At the GGA-PBEsol level, Cu4HfTe4 (No. 121) shows an elastic Debye temperature θ_D of 232.0 K.
At the r²SCAN+D3(BJ) level, 1T-TiSe2 (uniaxial [1-100] strain of +1.2%) shows a theoretical band gap E_g of 0.00 eV. Measurements on unstrained TiSe2 (1T, normal state (1x1x1), P-3m1) find a band gap of 0.08 eV (300 K, ARPES).
At the r²SCAN with HSE06 band edges level, a lithium-for-beryllium substitution in ordered BeGeAs1.5P0.5 (No. 5) (Δμ at the growth limit of lowest defect ΔH_f) shows an energy of defect formation with the Fermi level at the gap centre of 0.73 eV.
According to r²SCAN+rVV10, Ag(111) on WO3(−101) (remark: this method failed a lab check: a work of adhesion's change between two substrates) has a work of separation W_sep of 0.66 J/m², an adhesion energy W_ad (capped at twice the metal's surface energy) of 0.66 J/m² and a wetting angle of 118 deg.
According to r²SCAN, Ca5Pd4Pt (No. 123) has a stiffness matrix element C11 of 93.4 GPa, a stiffness matrix element C12 of 49.0 GPa, a stiffness matrix element C13 of 52.1 GPa, a stiffness matrix element C33 of 88.1 GPa, a stiffness matrix element C44 of 29.0 GPa and a stiffness matrix element C66 of 29.7 GPa.
According to r²SCAN, NbIr3 (No. 194) has a ρλ along the worst axis of 14.8 ×10⁻¹⁶ Ω m².
According to r²SCAN, the (10-17) surface of BaB2O4 (R-3c) (ending in O over O (out of BO), B, BaO2, B (out of BO) and 2 O) has a surface energy of 0.47 J/m².
According to r²SCAN+rVV10, Fm-3m Au(110) on P42/mnm RuIn3(101) (remark: this method failed a lab check: work of separation) has a work of separation W_sep of 2.63 J/m².
According to r²SCAN+D3(BJ), In6Te2Se3S (P3m1) has an E_f of -0.58 eV atom⁻¹.
At the r²SCAN level, Ca4Ag2AuIn (No. 166) shows a volume per atom of 25.3 Å^3/atom.
At the r²SCAN level, Y4Ru3Rh (No. 123) shows an E_f of -0.45 eV atom⁻¹.
According to r²SCAN, MoTe2O7 (No. 14) has a Fröhlich α (electrons) of 4.79, an electron polaron binding energy of 299 meV and an average longitudinal optical (LO) phonon energy of 58 meV.
According to r²SCAN with spin–orbit coupling, Ag2As3 (C2/m) (remark: The undoped crystal's own electrons and holes change the coefficient by 10 μV/K or more up to 10¹⁹ per cm³ at 600 K and up to 10²⁰ at 900 K, and the second set's often at heavier doping and lower temperature too. Those values, of which some even have their sign reversed, hang on the gap, and on giving electrons and holes the same relaxation time. r2SCAN usually makes a gap too narrow. HSE06 gives these bands a gap of 0.75 eV) has a conductivity-to-relaxation-time ratio (undoped, most conductive direction, 300 K) of 0.0025 ×10¹⁸ per Ω m s, a conductivity-to-relaxation-time ratio (undoped, most conductive direction, 600 K) of 0.40 ×10¹⁸ per Ω m s, a conductivity-to-relaxation-time ratio (undoped, most conductive direction, 900 K) of 2.8 ×10¹⁸ per Ω m s, a σ_2/τ (undoped, 300 K) of 0.0017 ×10¹⁸ per Ω m s, a σ_2/τ (undoped, 600 K) of 0.26 ×10¹⁸ per Ω m s and a σ_2/τ (undoped, 900 K) of 1.6 ×10¹⁸ per Ω m s.
According to r²SCAN, a gallium-for-aluminum substitution (next to 4 P) in ordered AlP0.75As0.25 (No. 25) (substitution level 1/16) has a lattice constant a of 3.907 Å, a cell length b of 7.816 Å, a unit-cell edge length c of 5.525 Å, a mean dopant-site bond length (CN = 4) of 2.380 Å and a lattice volume change on a per-atom basis of -0.075 %.
At the r²SCAN with spin–orbit coupling level, LaPdP (No. 194) (remark: The undoped crystal's own electrons and holes change the coefficient by 10 μV/K or more up to 10²⁰ per cm³ at 300 K, up to 10²¹ at 600 K and up to 10²¹ at 900 K, and the second set's often at heavier doping and lower temperature too. Those values, of which some even have their sign reversed, hang on the overlap, and on giving electrons and holes the same relaxation time. r2SCAN can close a real gap. HSE06 gives these bands no gap) shows a conductivity-to-relaxation-time ratio (undoped, a direction, 300 K) of 86 ×10¹⁸ per Ω m s, a conductivity-to-relaxation-time ratio (undoped, a direction, 600 K) of 87 ×10¹⁸ per Ω m s, a conductivity-to-relaxation-time ratio (undoped, a direction, 900 K) of 91 ×10¹⁸ per Ω m s, an undoped electrical conductivity over relaxation time along the c axis at 300 K of 19 ×10¹⁸ per Ω m s, an undoped electrical conductivity over relaxation time along the c axis at 600 K of 20 ×10¹⁸ per Ω m s and an undoped electrical conductivity over relaxation time along the c axis at 900 K of 22 ×10¹⁸ per Ω m s.
At the r²SCAN level, Fe15Ni (No. 221) shows a wavelength at the reflectance minimum of 390 nm and a reflectance at the local minimum of the reflection spectrum of 48 %.